Task: estimate the r2SCAN+rVV10 result for monoclinic PdCl2 in P2_1/c.
Answer: energy of exfoliation 17.2 meV/Å^2, E_exf per atom 71 meV atom⁻¹, monolayer ionization potential 6.69 eV and monolayer electron affinity 5.49 eV

Q: What does r2SCAN + SOC give for monoclinic YSb3S6 in P2_1/m (remark: The undoped crystal's own electrons and holes change the coefficient by 10 μV/K or more up to 10¹⁸ per cm³ at 900 K, and the second set's often at heavier doping and lower temperature too. Those values hang on the gap, and on giving electrons and holes the same relaxation time. r2SCAN usually makes a gap too narrow. HSE06 gives these bands a gap of 1.49 eV)?
A: The intrinsic thermopower at 600 K is -279 uV/K and the intrinsic thermopower at 900 K is -194 uV/K.

Task: estimate the r²SCAN result for Ca2RuZnN in P4/mmm.
Answer: principal component of the electric field gradient at the nitrogen site -4.73 ×10²¹ V/m², N quadrupolar asymmetry parameter ηQ 0.00, absolute value of eQV_zz/h at the nitrogen nucleus 2.34 MHz and position of the highest-frequency peak in the nitrogen NQR spectrum 1.75 MHz

Task: estimate the r2SCAN+rVV10 with HSE06 band edges result for Pt3Sn(111) on HfO2(101) (tetragonal zirconia structure).
Answer: electron barrier height 2.84 eV

Task: estimate the MACE-MPA-0+D3(BJ) (machine-learned potential) result for rhombohedral Mg2SeTe in R-3m.
Answer: volume 22.5 Å^3/atom

Task: estimate the r²SCAN result for paralstonite BaCa(CO3)2 (for T = 300 K).
Answer: third-order force as a percentage of the second-order force for classical thermal displacements 13

Q: What does r²SCAN give for Na2SrV4O12 in P4/nbm (at 300 K)?
A: The third-order force as a percentage of the second-order force for classical thermal displacements is 15, the four-phonon percentage of the total scattering rate of heat-carrying phonons is 21 and the percentage contribution of tunneling to thermal conductivity is 27.

Task: estimate the r2SCAN+rVV10 result for a BeO(11-20)/Ag(100) stack (remark: this method missed its lab check).
Answer: out-of-plane static dielectric constant of the film material (bulk value) 6.71 and bulk electronic dielectric constant of the film material normal to the interface 2.95

Q: What does r²SCAN give for BeCdSi2P4 in I-4?
A: The volume is 18.9 Å^3/atom.

Task: estimate the GGA-PBEsol result for orthorhombic VCrB4 in Pmma (fixed VWB4 cell).
Answer: bulk modulus B 194 GPa

Q: What does r2SCAN+D3(BJ) give for monoclinic La4SiGeBr4 in P2/m (remark: doubtful)?
A: The direction-averaged hole mass mh (harmonic mean) is 0.914 m_e.

Task: estimate the r2SCAN+rVV10 result for monoclinic CuIrTe4 in C2/m.
Answer: elastic tensor component C11 88.6 GPa, elastic tensor component C12 51.8 GPa, elastic tensor component C13 24.2 GPa, elastic tensor component C22 113 GPa, elastic tensor component C23 19.3 GPa and elastic tensor component C33 109 GPa

Q: What does r2SCAN+U give for monoclinic CrReO4 in C2/m?
A: The volume is 10.3 Å^3/atom.
Experiment gives it a volume of 10.23 Å³/atom (diffraction).

Q: What does HSE06 give for the (0 0 1) surface of tetragonal Cd2GeSiAs4 in I-4 (outermost layer half a layer of As, subsurface CdGe, from the bulk band edges)?
A: The surface ionization potential (IP) is 5.33 eV.

Task: estimate the r²SCAN result for orthorhombic BaAg5Al7 in Imm2.
Answer: average QTAIM atomic volume of Ba 24.7 Å^3, average QTAIM atomic volume of Ag 21.6 Å^3 and average QTAIM atomic volume of Al 15.7 Å^3

Task: estimate the r2SCAN shifted to the HSE06 gap result for cubic AuAsF6 in Ia-3.
Answer: α_dir(589 nm) 0.00 per μm and maximum theoretical PV efficiency for a 0.5-micrometer-thick absorber (direct absorption only) 5.1 %

Task: estimate the r2SCAN + SOC result for electrons in NaSr3NbO6 in R-3c.
Answer: Seebeck coefficient α for a doping density of 1e+18/cm³ at room temperature -667 uV/K, Seebeck coefficient α for a doping density of 1e+19/cm³ at room temperature -469 uV/K, Seebeck coefficient α for a doping density of 1e+20/cm³ at room temperature -277 uV/K and Seebeck coefficient α for a doping density of 1e+21/cm³ at room temperature -111 uV/K

Q: What does r2SCAN with HSE06 band edges give for N(O) in monoclinic Ta2O3(TeO3)2 in P2_1/c (Wyckoff 4e, x = 0.28, y = 0.07, z = 0.91)?
A: The emission FWHM at room temperature for electron capture in charge state 0 is 0.72 eV.

Task: estimate the r2SCAN + SOC result for rhombohedral LuHCl in R-3m (remark: The undoped crystal's own electrons and holes change the coefficient by 10 μV/K or more up to 10²⁰ per cm³ at 300 K, up to 10²⁰ at 600 K and up to 10²⁰ at 900 K, and the second set's often at heavier doping and lower temperature too. Those values, of which some even have their sign reversed, hang on the overlap, and on giving electrons and holes the same relaxation time. r2SCAN can close a real gap. HSE06 gives these bands no gap).
Answer: intrinsic thermopower at room temperature -23 uV/K, intrinsic thermopower at 600 K -32 uV/K and intrinsic thermopower at 900 K -35 uV/K

Task: estimate the optB86b-vdW result for Ca(Zr) in Ruddlesden-Popper Ba2ZrO4 in I4/mmm (1 out of 5) (remark: doubtful: it includes the strain energy of another functional's geometry).
Answer: substitution energy 6.60 eV

Q: What does WC give for LiBiO2 in P21/m (remark: doubtful)?
A: The direction-averaged hole mass mh (harmonic mean) is 1.378 m_e.

Q: What does HSE06 give for In5N3As2 in R-3m?
A: The volume is 16.3 Å^3/atom.

Q: What does GGA-PBEsol give for KCo2P2 in I4/mmm?
A: The D(E) averaged from about 0.2 eV below to about 0.2 eV above EF is 0.461 states/eV per atom.

Task: estimate the r²SCAN result for rhombohedral Ca3SiSe5 in R3m.
Answer: calculated density 3.50 g/cm^3, formation energy ΔEcp relative to the most competing phases 97 meV atom⁻¹ and crystal binding energy relative to isolated atoms 4.24 eV atom⁻¹

Task: estimate the HSE06 result for C on As's site in SrAs in P-62m (site 2e at 0 0 0.3).
Answer: donor level (+/0) above Ev 0.54 eV and donor level (+/0) below Ec 0.12 eV

Task: estimate the r²SCAN result for neutral Fe(Mn) (next to 12 Mn) in cubic Mn7Fe in Fm-3m (in the iron-rich limit, using a cell of 32 atoms) (remark: doubtful).
Answer: E_f 0.01 eV

Q: What does r2SCAN+rVV10 give for InGaP2(112) [zincblende (110)] covered by AlInP2(100) [zincblende (110)], lattice match 3 (remark: not checked against measurements)?
A: The valence band lineup (AlInP2 measured from InGaP2) is -0.22 eV and the conduction band lineup (AlInP2 measured from InGaP2) is 0.20 eV.

Task: estimate the HSE06 result for S on C's site next to S on C's site in C in Fd-3m (remark: shallow levels aren't counted).
Answer: lowest charge at which the defect is stable -2 e

Q: What does r²SCAN give for crystalline Pb on HfO2 (remark: a learned potential made the glass; this method failed its lab check)?
A: The EWF is 4.078 eV.

Q: What does PBEsol+U give for tetragonal NaTbO2 in I4_1/amd?
A: The maximum site-projected spin moment is 5.888 μ_B.

Q: What does r²SCAN give for orthorhombic Y3Sc in Pmm2?
A: The CIELAB lightness L* is 78, the redness (a*) is 2, the CIELAB b* is -3 and the colour coordinate C* (CIELAB) is 4.

Q: What does r²SCAN give for Ba3Te4O11 in P-1?
A: The E_form is -1.95 eV atom⁻¹.